{"formula": "ZrN (cubic, Fm-3m, Z = 4)", "source": "measured", "unit cell volume [Å³]": 95.69}
{"formula": "VC (cubic, Fm-3m, Z = 4)", "source": "measured", "unit cell volume [Å³]": 71.89}
{"formula": "Co2C (Pnnm, Z = 2, X-ray powder diffraction)", "source": "measured", "unit cell volume [Å³]": 56.3}
{"formula": "Cs (bcc, Im-3m, 2 atoms per cell)", "source": "measured", "unit cell volume [Å³]": 224.8}
{"formula": "H2C2NOF3 (P212121, 36 atoms per cell, 143 K, diffraction)", "source": "measured", "unit cell volume [Å³]": 398.3}
{"formula": "NiSn (NiAs type, P63/mmc, 4 atoms per cell)", "source": "measured", "unit cell volume [Å³]": 72.7}
{"formula": "ScNi6Ge6 (P6/mmm, Z = 4, single crystal, X-ray diffraction)", "source": "measured", "unit cell volume [Å³]": 697.4}
{"formula": "CoFe2O4 (Fd-3m, 56 atoms per cell, powder XRD)", "source": "measured", "unit cell volume [Å³]": 590.8}
{"formula": "Eu3AuO6 (P-1, Z = 1, diffraction)", "source": "measured", "unit cell volume [Å³]": 143}
{"formula": "C9H4BrN3S2 (P21/c, Z = 4, 293 K, diffraction)", "source": "measured", "unit cell volume [Å³]": 1033}
{"formula": "Na2Mg(CO3)2 (R-3, hexagonal axes, 33 atoms per cell, single crystal, synchrotron single-crystal XRD)", "source": "measured", "unit cell volume [Å³]": 346.1}
{"formula": "TlDyTe2 (α-NaFeO2 type, R-3m, hexagonal axes, 12 atoms per cell)", "source": "measured", "unit cell volume [Å³]": 419.4}